| crystal | space group | case | method | remark | computed direct band gap [eV] | experimental value |
|---|---|---|---|---|---|---|
| Pb3SnSeTe3 | #160 | - | HISS | - | 0.812 | - |
| Sn2PtSe6 | #164 | on the lattice of Sn2PtS6 | DFT (r2SCAN) | doubtful: the gap is so narrow that the bands may be crossed or inverted | 1.164 | - |
| Ca2AuAs | #225 | on the lattice of Ca2AuSb | revM11 | - | 3.693 | - |
| zinc blende cadmium(II) selenide | - | -0.8% uniaxial strain along [111] | GLLB-SC | - | 1.350 | unstrained CdSe (sphalerite, F-43m): band gap 1.7 eV (300 K, direct) |
| γ-germanium(IV) nitride | #227 | -2% uniaxial strain along [001] | evGW0@PBEsol | - | 3.125 | - |
| Li4UO5 | #87 | +2.25% biaxial strain in the (001) plane | DFT (r2SCAN) | - | 2.403 | - |
| GaAlPAs | #160 | -1% uniaxial strain along [0001] | DFT-LDA | - | 1.162 | - |
| half-Heusler LiZnAs | F-43m | - | B1WC | - | 1.534 | band gap 1.51 eV |
| barium triselenide | #113 | - | LMBJ | - | 1.663 | smallest direct gap 1.7 eV (powder, optical absorption edge) |
| Mg4TaNbN6 | #8 | +2.4% biaxial strain in the (100) plane, other dimensions held | hybrid DFT (HSE06) | - | 3.998 | - |
| Zr3SSe5 | #156 | - | HSE06+D3(BJ) | - | 1.508 | - |
| aluminum trichloride | #148 | at 1.5 GPa | DD-RSH-CAM | - | 8.848 | - |
| thortveitite-type indium pyrosilicate | - | - | hybrid DFT (HSE06) | - | 4.788 | - |
| MgSnSi2O6 | - | sheet, two layers, parallel, Sn over Mg | HSE12 | - | 2.840 | - |
| KInMo2O8 | #164 | - | DD-RSH-CAM | - | 8.205 | - |
| SrN6 | #70 | - | MN12-SX | - | 4.973 | - |